Simulation summary

| Compound | Symmetry | Case | measured | Method | r2SCAN+G0W0 band gap [eV] | Minimum spin-conserving direct band gap (r2SCAN+G0W0) [eV] | Spin splitting of the conduction band edge (r2SCAN+G0W0) [eV] | Quasiparticle spin splitting of the VB edge in r²SCAN-based G_0W_0 [eV] |
|---|---|---|---|---|---|---|---|---|
| tetragonal spinel iron chromite | - | start: r²SCAN | FeCr2O4 (Fddd): band gap = 2.5 eV (single crystal, 10 K, optical conductivity onset from reflectivity) | G₀W₀@r2SCAN | 1.54 | 1.54 | 0.04 | 2.22 |
| strontium manganese oxide Sr2MnO4 | I4/mmm, tetragonal | start: r²SCAN | - | G₀W₀@r2SCAN | 2.57 | 2.58 | 0.00 | 0.00 |
| perovskite MgCoH3 | - | start: r²SCAN | - | G₀W₀@r2SCAN | 1.71 | 2.00 | 0.00 | 0.00 |
| PdGeTeO6 | P312, trigonal | start: r²SCAN | - | G₀W₀@r2SCAN | 3.14 | 3.20 | 0.00 | 0.00 |
| alpha-iron(II) sulfate | Cmcm, orthorhombic | start: r²SCAN | - | G₀W₀@r2SCAN | 3.91 | 3.92 | 0.00 | 0.00 |